Simulation summary

According to r2SCAN meta-GGA, Rb2Na2MgZn3As4 (Fmm2) (at 3 GPa) (remark: without LO-TO splitting) has a highest-frequency Γ mode without LO–TO splitting of 319 cm-1.
At the r2SCAN meta-GGA level, CaMg2As2 (P-3m1) (remark: without LO-TO splitting) shows a highest-frequency Γ mode without LO–TO splitting of 282 cm-1.
According to r2SCAN+rVV10, trigonal germanium(II) sulfide (P3m1) (+2% biaxial (0001) strain at constant perpendicular cell length) (remark: without LO-TO splitting) has a highest-frequency Γ mode without LO–TO splitting of 363 cm-1.
According to GGA-PBEsol, orthorhombic Ba₅P₄ (Cmce) (+3% biaxial (001) strain at constant perpendicular cell length) (remark: without LO-TO splitting) has a highest-frequency Γ mode without LO–TO splitting of 363 cm-1.
At the r2SCAN meta-GGA level, tetragonal LaYO₂Te (I4mm) (remark: without LO-TO splitting) shows a highest-frequency Γ mode without LO–TO splitting of 464 cm-1.
At the PET-OMAD-S (machine-learned potential) level, tetragonal LaGaSi (I4₁md) (remark: without LO-TO splitting) shows a highest-frequency Γ mode without LO–TO splitting of 354 cm-1.
At the PET-MAD-S 1.6 (machine-learned potential) level, tetragonal zinc molybdenum oxide (I4₁/a) (remark: without LO-TO splitting) shows a highest-frequency Γ mode without LO–TO splitting of 863 cm-1. In the lab, ZnMoO4 (P2/c) shows a highest zone-centre phonon of 878 cm⁻¹ (powder, FT-Raman).
According to PET-OMat-S (machine-learned potential), orthorhombic GaAlNAs (P222₁) (remark: without LO-TO splitting) has a highest-frequency Γ mode without LO–TO splitting of 520 cm-1.
At the r2SCAN meta-GGA level, tetragonal CuAuGa₂S₄ (I4̄) (remark: without LO-TO splitting) shows a highest-frequency Γ mode without LO–TO splitting of 365 cm-1.
According to SevenNet-l3i5 (machine-learned potential), tetragonal CdCo₂P₂ (I4/mmm) (remark: without LO-TO splitting) has a highest-frequency Γ mode without LO–TO splitting of 390 cm-1.
According to vdW-DF-cx, Ir2Si (Fm-3m) (remark: without LO-TO splitting) has a highest-frequency Γ mode without LO–TO splitting of 396 cm-1.
According to r2SCAN meta-GGA, Rb2ScAgCl6 (Fm-3m) (remark: without LO-TO splitting) has a highest-frequency Γ mode without LO–TO splitting of 310 cm-1.
According to HISS, tetragonal KMnSe₂ (I4̄m2) (remark: doubtful: it relaxed to a cell whose proportions differ from the given one's by over 8%; without LO-TO splitting) has a highest-frequency Γ mode without LO–TO splitting of 221 cm-1.
At the GGA-PBEsol level, orthorhombic scandium digermanide (Cmcm) (+3.6% uniaxial deformation along [001], cell otherwise fixed) (remark: without LO-TO splitting) shows a highest-frequency Γ mode without LO–TO splitting of 260 cm-1.
According to r2SCAN meta-GGA, tetragonal Ba₂Tb₂Cu₂Ti₂O₁₁ (P4/mmm) (remark: has imaginary modes; without LO-TO splitting) has a highest-frequency Γ mode without LO–TO splitting of 761 cm-1.
According to r2SCAN meta-GGA, cubic Zr₃MnO (Pm3̄m) (remark: without LO-TO splitting) has a highest-frequency Γ mode without LO–TO splitting of 513 cm-1.